- Er3Fe5O12 (Ia-3d, Z = 8, X-ray diffraction): cell volume V (measured) 1882 Å³, or 11.76 Å³ per atom
- CsLi5MnP4O14 (Pbcn, 100 atoms per cell, 293 K, diffraction): cell volume V (measured) 1263 Å³, or 12.63 Å³ per atom
- SrSiPt (P213, Z = 4): cell volume V (measured) 272.7 Å³, or 22.73 Å³ per atom
- VCu3S4 (P-43m, 8 atoms per cell, diffraction): cell volume V (measured) 154.9 Å³, or 19.36 Å³ per atom
- CdC4N6 (Pnnm, Z = 2, diffraction): cell volume V (measured) 361.3 Å³, or 16.42 Å³ per atom
- BaThO3 (cubic perovskite, Pm-3m, Z = 1): cell volume V (measured) 90.64 Å³, or 18.13 Å³ per atom
- C10H12N4O5S (P1, Z = 1, 293 K, diffraction): cell volume V (measured) 306.3 Å³, or 9.57 Å³ per atom
- Zr2Fe3Ge (MgZn2 type, P63/mmc, 12 atoms per cell): cell volume V (measured) 178.3 Å³, or 14.86 Å³ per atom
- Nd2Ni2Cd (P4/mbm, 10 atoms per cell, single crystal, single-crystal X-ray diffraction): cell volume V (measured) 213.3 Å³, or 21.33 Å³ per atom
- N3H13Zn2C6P2O11 (P-1, Z = 2, 293 K, diffraction): cell volume V (measured) 733.7 Å³, or 9.92 Å³ per atom
- La6Pd6P17 (La6Ni6P17 type, I-43m, Z = 2): cell volume V (measured) 1128 Å³, or 19.46 Å³ per atom
- K2SiF6 (hieratite, Fm-3m, Z = 4): cell volume V (measured) 538 Å³, or 14.94 Å³ per atom
- VCr2C2 (Cmcm, 20 atoms per cell, diffraction): cell volume V (measured) 185.4 Å³, or 9.27 Å³ per atom
- GaMo4Se8 (F-43m, 52 atoms per cell, diffraction): cell volume V (measured) 1049 Å³, or 20.17 Å³ per atom
- BaPt5 (CaCu5 type, P6/mmm, Z = 1, X-ray powder diffraction): cell volume V (measured) 113.8 Å³, or 18.97 Å³ per atom
- Mo2FeB2 (P4/mbm, Z = 2, powder): cell volume V (measured) 106 Å³, or 10.60 Å³ per atom